Computed values

r2SCAN+rVV10 predicts that P42/mnm TiO2(100) on P2/c MgWO4(010) has a W_sep of 0.404 J m-2, a shortest distance across the interface of 1.99 Å and an interfacial dipole energy of 0.699 eV.
r²SCAN gives AuOF [R-3, No. 148] (600 K) a median phonon MFP for thermal transport of 26 nm, a median vg of heat-carrying phonons of 2.1 km s⁻¹ and a median lifetime of heat-carrying phonons of 10 ps.
r2SCAN with HSE06 band edges predicts that interstitial H in Li6NBr3 [Ibca] (in the growth that favours it most) has a charge-state +1 formation energy (EF at the VB maximum) of -1.83 eV and a charge-state -1 formation energy (EF at the VB maximum) of 3.21 eV.
r²SCAN predicts that Nb2Cr [I4/mmm, No. 139] has a reflectivity (450 nm) of 59 %, a reflectivity (550 nm) of 62 %, a reflectivity (633 nm) of 61 % and a reflectivity (650 nm) of 61 %.
LDA gives MnFe5GeGa [Amm2, No. 38] (+1.5% strain applied along the [010] axis) a net magnetization of 1.29 μB/atom.
r2SCAN+rVV10 gives Sc2CF2 [P-3m1, No. 164] (600 K) a wavenumber below which vibrational modes carry 50% of the heat current of 128 cm⁻¹ and a wavenumber below which vibrational modes carry 90% of the heat current of 321 cm⁻¹.
r²SCAN predicts that BaRuTeO6 [P312, No. 149] (remark: the magnetic order is undecided) has a site magnetic moment (max.) of 1.16 μ_B, a spontaneous magnetization of 0.00 T and an E(lowest non-FM order) − E(FM) of -1 meV per magnetic atom.
In experiments on SrBi2O6 (P-31m), a = 5.541, c = 5.34 Å (diffraction). MS2 gives SrBi2O6 [P-31m, No. 162] a unit-cell edge length a of 5.567 Å and a cell length c of 5.383 Å.
DD-RSH-CAM predicts that a sulfur-for-chlorine substitution in Sm(SeO3)Cl [Pnma, No. 62] (remark: further charges may be stable; 4f levels left out) has a (3+/2+) charge transition level above the VBM of 1.89 eV, a (3+/2+) charge transition level below the CBM of 6.04 eV, a (2+/+) charge transition level above the VBM of 2.73 eV, a (2+/+) charge transition level below the CBM of 5.21 eV, a (+/0) charge transition level above the VBM of 3.13 eV and a donor ionization energy (+/0) of 4.80 eV.
PET-OMAD-S (machine-learned potential) predicts that B2PAs [I-42d, No. 122] (-0.8% (100) biaxial strain) has an elastic strain energy of 1.420 meV per atom and a mean in-plane stress σ∥ (positive = tensile) of -2.382 GPa.
r2SCAN+U predicts that MnGa2TeO8 [Cmmm, No. 65] has a u_rms(Te) along a at 298 K of 0.046 Å, an RMS atomic displacement (Te, b axis, 298 K) of 0.053 Å, an rms thermal displacement of Te atoms parallel to c at 298 K of 0.043 Å, a u_rms(O) along a at 298 K of 0.070 Å, an RMS atomic displacement (O, b axis, 298 K) of 0.076 Å and an rms thermal displacement of O atoms parallel to c at 298 K of 0.059 Å.
r²SCAN predicts that MgP2N4 [I-42d] has a volumetric mass density of 3.53 g/cm3, an E_compound − E_competing phases of 197 meV per atom and an atomisation energy per atom of 4.60 eV/atom.
r2SCAN+rVV10 gives AuBiSb2 [C2/m, No. 12] a reflectivity (450 nm) of 81 %, a reflectivity (550 nm) of 83 %, a reflectivity (633 nm) of 84 % and a reflectivity (650 nm) of 84 %.
r²SCAN gives the (001) surface plane of celestite (SrSO4) (O-terminated, with O and Sr beneath) an offset of occupied surface levels above the VB edge of 0.33 eV, an offset of the empty surface band minimum below the bulk CBM of 0.26 eV and a scalar surface stress ½ Tr f (positive if tensile) of 1.2 N/m.
r²SCAN gives Ti5Si3/BeTe(001) an interfacial energy γ of 1.01 J m-2.
r²SCAN gives Na2MnSc2S6 [C2/m, No. 12] a convex hull distance ΔE_hull of 56 meV per atom, an atomisation energy per atom of 4.46 eV/atom and a volumetric mass density of 2.78 g/cm3.
HSE06 predicts that Nb2WSi6 [C222, No. 21] (fixed V2WSi6 cell) has a computed VBM–CBM gap of 0.00 eV.
r²SCAN gives CsKTcF6 [P-31c, No. 163] a convex hull distance ΔE_hull of 42 meV per atom, an atomisation energy per atom of 4.28 eV/atom and a volumetric mass density of 3.17 g/cm3.
PBEsol gives F substituting for C (6-fold site) in Nb2VCN2 [P3m1] (1 in 8) a substitutional energy of -0.96 eV.
r²SCAN predicts that Ca3La2Ru2 [C2/m, No. 12] has an ε2 at 0.5 eV excluding the intraband (Drude) term of 42, an ε2 at 0.75 eV excluding the intraband (Drude) term of 27, an ε2 at 1 eV excluding the intraband (Drude) term of 27, an ε2 at 1.25 eV excluding the intraband (Drude) term of 21, an ε2 at 1.5 eV excluding the intraband (Drude) term of 26 and an ε2 at 2 eV excluding the intraband (Drude) term of 16.
r²SCAN gives Y6C2Te3Se [C2/m] (remark: metallic, and in good metals electrons carry most of the heat) a bulk/shear modulus ratio of 1.53, a speed of longitudinal sound waves of 5.06 km s⁻¹, a sound velocity vT (shear mode) of 2.99 km s⁻¹, a mean sound velocity vm of 3.31 km s⁻¹, a θD of 342 K and an amorphous limit of the lattice thermal conductivity of 0.74 W/(m K).
r²SCAN predicts that Hf4VZn3 [P4/mmm] has a Drude plasma energy ħΩ_p of 1.89 eV, a root-mean-square Fermi velocity of 3.00 ×10⁵ m/s, a product of electrical resistivity ρ and carrier mean free path λ of 46.0 ×10⁻¹⁶ Ω m², a plasma frequency along the direction where it is lowest of 1.35 eV, a largest principal plasma frequency of 2.10 eV and a ρλ product along the best axis of 38.7 ×10⁻¹⁶ Ω m².
r2SCAN with HSE06 band edges gives a nitrogen-for-oxygen substitution in Bi2GeO5 [Cmc2_1, No. 36] (Wyckoff position 4a (0, 0.42, 0.77)) an unpaired-electron count n_unp at a net charge of +1 of 0.00, an unpaired-electron count n_unp at a net charge of 0 of 1 and an unpaired-electron count n_unp at a net charge of -1 of 0.00.
r²SCAN predicts that wurtzite-stannite Cu2MnGeS4 has an average phonon frequency of the Cu atoms of 117 cm⁻¹, an average phonon frequency of the Mn atoms of 157 cm⁻¹, an average phonon frequency of the Ge atoms of 202 cm⁻¹ and an average phonon frequency of the S atoms of 269 cm⁻¹.
r2SCAN+D3(BJ) predicts that Mg2In2S3Te2 [P-3m1, No. 164] has a CBM effective mass of 0.32 m₀.
r2SCAN+U, with PBEsol+U's ε∞ predicts that Gd4Mo4O11 [Pbam, No. 55] has a max. Gamma-point phonon frequency (incl. LO/TO splitting) of 672 cm⁻¹.
strained cells' stresses (r2SCAN+rVV10) gives BiTeI [R-3m, No. 166] (temperature: 600, bands: hse06, carriers: electrons, doping: 19) an AMSET input longitudinal modulus of 34 GPa.
r2SCAN + spin-orbit coupling predicts that Bi2GeTe4 [R-3m, No. 166] (remark: The undoped crystal's own electrons and holes change the coefficient by 10 μV/K or more up to 10¹⁹ per cm³ at 300 K, up to 10²⁰ at 600 K and up to 10²⁰ at 900 K, and the second set's often at heavier doping and lower temperature too. Those values hang on the gap, and on giving electrons and holes the same relaxation time. r2SCAN usually makes a gap too narrow. HSE06 gives these bands a gap of 0.07 eV) has a relaxation-time-normalized electrical conductivity of the undoped crystal parallel to the a axis at 300 K of 0.65 ×10¹⁸ per Ω m s, a relaxation-time-normalized electrical conductivity of the undoped crystal parallel to the a axis at 600 K of 3.2 ×10¹⁸ per Ω m s, a relaxation-time-normalized electrical conductivity of the undoped crystal parallel to the a axis at 900 K of 7.1 ×10¹⁸ per Ω m s, a σc/τ (undoped, 300 K) of 0.080 ×10¹⁸ per Ω m s, a σc/τ (undoped, 600 K) of 0.74 ×10¹⁸ per Ω m s and a σc/τ (undoped, 900 K) of 2.2 ×10¹⁸ per Ω m s.
r²SCAN predicts that EuPdIn2 [Cmcm] has a Drude plasma energy ħΩ_p of 3.98 eV, a root-mean-square Fermi velocity of 5.03 ×10⁵ m/s, a product of electrical resistivity ρ and carrier mean free path λ of 17.2 ×10⁻¹⁶ Ω m², a plasma frequency along the direction where it is lowest of 3.80 eV, a largest principal plasma frequency of 4.29 eV and a ρλ product along the best axis of 15.4 ×10⁻¹⁶ Ω m².
rVV10 predicts that a cadmium-for-niobium substitution (site 1 of 2) in NbS3-I [P-1, No. 2] (1/8 substitution) has an electronic density of states near the Fermi level (within about 0.4 eV) of 0.238 states/eV per atom.
r2SCAN+rVV10 predicts that C13SbN2H11Br2 [Cm, No. 8] has a number of 5s electrons per antimony atom in filled states of 1.8, an occupied Sb 5s band center relative to the valence band maximum of -6.97 eV, a number of 5p electrons per antimony atom in filled states of 2.0, an occupied Sb 5p band center relative to the valence band maximum of -2.66 eV, a number of 4p electrons per bromine atom in filled states of 5.6 and an occupied Br 4p band center relative to the valence band maximum of -1.13 eV.
r2SCAN+rVV10 with HSE06 band edges gives a carbon-for-antimony substitution in Ca6Sb2AsP [P2_1/c, No. 14] (at the chemical potential limit most favorable to the defect) (remark: further charges may be stable) a charge-state +3 formation energy (EF at the VB maximum) of 2.88 eV, a charge-state +2 formation energy (EF at the VB maximum) of 3.02 eV, a charge-state +1 formation energy (EF at the VB maximum) of 3.64 eV, a charge-state 0 formation energy (EF at the VB maximum) of 4.07 eV and a charge-state -1 formation energy (EF at the VB maximum) of 5.00 eV.